## rutile RhO2
r2SCAN results
largest site-resolved magnetic moment: 0.32 μ_B
saturation magnetization: 0.26 T
absolute spin polarisation at the Fermi level: 20 %
ferromagnetic stabilization energy relative to the lowest competing magnetic order: 5.7 meV per magnetic atom

## RbCr2F6 (C2/c)
r²SCAN+U results
remark: the magnetic order is undecided
largest site-resolved magnetic moment: 3.11 μ_B
saturation magnetization: 0.00 T
ferromagnetic stabilization energy relative to the lowest competing magnetic order: -3 meV per magnetic atom

## Co5S4Br2 (P-3m1)
r²SCAN+rVV10 results
largest site-resolved magnetic moment: 2.05 μ_B
saturation magnetization: 0.00 T
absolute spin polarisation at the Fermi level: 0.0 %
ferromagnetic stabilization energy relative to the lowest competing magnetic order: -72 meV per magnetic atom

## Na2LiNb2O6 (No. 148)
r2SCAN results
largest site-resolved magnetic moment: 0.20 μ_B

## orthorhombic FeGaO3 (Pna21)
r²SCAN+U results
largest site-resolved magnetic moment: 3.88 μ_B
saturation magnetization: 0.00 T
ferromagnetic stabilization energy relative to the lowest competing magnetic order: -163 meV per magnetic atom
measured: ordered moment = 3.9 μB (Pc2_1n, for Fe, Fe1 site), saturation moment per atom = 0.09 μB (orthorhombic Pc2_1n, ceramic, 5 K, vibrating sample magnetometry)

## UIrGe3 (No. 107)
PBE results
largest site-resolved magnetic moment: 2.40 μ_B
saturation magnetization: 0.00 T
absolute spin polarisation at the Fermi level: 0.0 %
ferromagnetic stabilization energy relative to the lowest competing magnetic order: -18 meV per magnetic atom

## T′-La2CuO4
r2SCAN results
largest site-resolved magnetic moment: 0.48 μ_B
saturation magnetization: 0.00 T
ferromagnetic stabilization energy relative to the lowest competing magnetic order: -41 meV per magnetic atom
measured: La2CuO4 (Cmce): ordered moment = 0.6 μB (for Cu, neutron diffraction)

## PdF3 (P42nm)
r2SCAN results
largest site-resolved magnetic moment: 1.28 μ_B
saturation magnetization: 0.00 T
ferromagnetic stabilization energy relative to the lowest competing magnetic order: -28 meV per magnetic atom
measured: PdF3 (LiSbF6 type, R-3): saturation moment per atom = 0.225 μB (4.2 K, magnetization vs 1/H); PdF3 (R-3): ordered moment = 1.75 μB (powder, for Pd, neutron diffraction)

## cubic VN
r2SCAN results
largest site-resolved magnetic moment: 1.05 μ_B
saturation magnetization: 0.00 T
absolute spin polarisation at the Fermi level: 0.0 %
ferromagnetic stabilization energy relative to the lowest competing magnetic order: -141 meV per magnetic atom

## Ni2ScSbO6 (No. 146)
r²SCAN+U results
largest site-resolved magnetic moment: 1.68 μ_B
saturation magnetization: 0.00 T
ferromagnetic stabilization energy relative to the lowest competing magnetic order: -15 meV per magnetic atom
measured: ordered moment = 1.72 μB (for Ni, 4 K, neutron powder diffraction)

## EuRh2Si2 (No. 139)
r2SCAN results
largest site-resolved magnetic moment: 6.70 μ_B
saturation magnetization: 0.00 T
absolute spin polarisation at the Fermi level: 0.0 %
ferromagnetic stabilization energy relative to the lowest competing magnetic order: -3 meV per magnetic atom
measured: saturation moment per atom = 1.4 μB (tetragonal, single crystal, in a saturating field, SQUID magnetisation)

## MnCoP (No. 62)
r2SCAN results
largest site-resolved magnetic moment: 3.14 μ_B
absolute spin polarisation at the Fermi level: 48 %

## Y3Co6Sn5 (No. 71)
r2SCAN results
largest site-resolved magnetic moment: 1.90 μ_B
saturation magnetization: 0.00 T
absolute spin polarisation at the Fermi level: 0.0 %
ferromagnetic stabilization energy relative to the lowest competing magnetic order: -37 meV per magnetic atom

## CrSeBr (Pmmn)
r²SCAN+rVV10 results
remark: the magnetic order is undecided
largest site-resolved magnetic moment: 2.91 μ_B
saturation magnetization: 0.49 T
ferromagnetic stabilization energy relative to the lowest competing magnetic order: 0.0 meV per magnetic atom

## Heusler Ni2MnSn (No. 225)
r2SCAN results
largest site-resolved magnetic moment: 3.84 μ_B
saturation magnetization: 0.95 T
absolute spin polarisation at the Fermi level: 22 %
ferromagnetic stabilization energy relative to the lowest competing magnetic order: 83 meV per magnetic atom
measured: saturation magnetisation = 0.754 T (full Heusler, approximate value)

## CoHfN (No. 129)
r2SCAN results
largest site-resolved magnetic moment: 1.84 μ_B
saturation magnetization: 0.56 T
absolute spin polarisation at the Fermi level: 49 %
ferromagnetic stabilization energy relative to the lowest competing magnetic order: -0.1 meV per magnetic atom

## FeO(OH) (No. 43)
r²SCAN+U results
largest site-resolved magnetic moment: 3.95 μ_B
saturation magnetization: 0.00 T
ferromagnetic stabilization energy relative to the lowest competing magnetic order: -175.5 meV per magnetic atom
measured: FeO(OH) (goethite, Pnma): ordered moment = 3.8 μB (for Fe), saturation magnetisation = 0.0025 T (weak parasitic ferromagnetism, approximate)

## CsMnVO4 (P1)
r²SCAN+U results
largest site-resolved magnetic moment: 3.94 μ_B
saturation magnetization: 0.00 T
ferromagnetic stabilization energy relative to the lowest competing magnetic order: -5 meV per magnetic atom

## La3Pt2Sn3 (No. 174)
r2SCAN results
largest site-resolved magnetic moment: 0.07 μ_B
saturation magnetization: 0.00 T
absolute spin polarisation at the Fermi level: 0.0 %
ferromagnetic stabilization energy relative to the lowest competing magnetic order: -11 meV per magnetic atom

## Ni2TiS3 (No. 194)
r²SCAN+rVV10 results
largest site-resolved magnetic moment: 1.02 μ_B
saturation magnetization: 0.00 T
absolute spin polarisation at the Fermi level: 0.0 %

## UNiGa2 (Cmcm)
r2SCAN results
largest site-resolved magnetic moment: 2.24 μ_B
saturation magnetization: 0.00 T
absolute spin polarisation at the Fermi level: 0.0 %
ferromagnetic stabilization energy relative to the lowest competing magnetic order: -19.3 meV per magnetic atom

## Fe8Rh3Al (No. 44)
r2SCAN results
largest site-resolved magnetic moment: 3.17 μ_B
saturation magnetization: 1.91 T
absolute spin polarisation at the Fermi level: 31 %
ferromagnetic stabilization energy relative to the lowest competing magnetic order: 100 meV per magnetic atom

## Y2V2O7 (Fd-3m)
r²SCAN+U results
remark: the magnetic order is undecided
largest site-resolved magnetic moment: 0.85 μ_B
saturation magnetization: 0.19 T

## VRuAs (Pnma)
PBE results
largest site-resolved magnetic moment: 1.30 μ_B
saturation magnetization: 0.00 T
absolute spin polarisation at the Fermi level: 0.0 %
ferromagnetic stabilization energy relative to the lowest competing magnetic order: -50 meV per magnetic atom

## Zn3NiS4 (No. 221)
r2SCAN results
largest site-resolved magnetic moment: 1.32 μ_B
saturation magnetization: 0.00 T
ferromagnetic stabilization energy relative to the lowest competing magnetic order: -332 meV per magnetic atom

## CrSbPo (No. 29)
r²SCAN+rVV10 results
largest site-resolved magnetic moment: 3.18 μ_B
saturation magnetization: 0.45 T
ferromagnetic stabilization energy relative to the lowest competing magnetic order: 20 meV per magnetic atom

## TiFeH2 (No. 65)
r2SCAN results
largest site-resolved magnetic moment: 1.71 μ_B
saturation magnetization: 0.00 T
absolute spin polarisation at the Fermi level: 0.0 %
ferromagnetic stabilization energy relative to the lowest competing magnetic order: -108 meV per magnetic atom

## LiMn2O2(AsO4) (No. 2)
r²SCAN+U results
largest site-resolved magnetic moment: 3.26 μ_B
saturation magnetization: 0.00 T
ferromagnetic stabilization energy relative to the lowest competing magnetic order: -37 meV per magnetic atom

## perovskite NaVF3
r²SCAN+U+rVV10 results
largest site-resolved magnetic moment: 2.26 μ_B
saturation magnetization: 0.00 T
ferromagnetic stabilization energy relative to the lowest competing magnetic order: -4 meV per magnetic atom

## SrLaNi4Pt6 (No. 191)
r2SCAN results
largest site-resolved magnetic moment: 0.51 μ_B
saturation magnetization: 0.01 T
absolute spin polarisation at the Fermi level: 0.0 %

## marcasite CoS2
r2SCAN results
largest site-resolved magnetic moment: 1.06 μ_B
saturation magnetization: 0.27 T
absolute spin polarisation at the Fermi level: 100 %
ferromagnetic stabilization energy relative to the lowest competing magnetic order: 41 meV per magnetic atom
measured: CoS2 (phase not stated): ordered moment = 0.92 μB (single crystal, for Co, 1.8 K, polarized neutron scattering); CoS2 (pyrite, Pa-3): saturation moment per atom = 0.3 μB

## RbU2O6 (No. 46)
r2SCAN results
largest site-resolved magnetic moment: 0.89 μ_B
saturation magnetization: 0.00 T
ferromagnetic stabilization energy relative to the lowest competing magnetic order: -6 meV per magnetic atom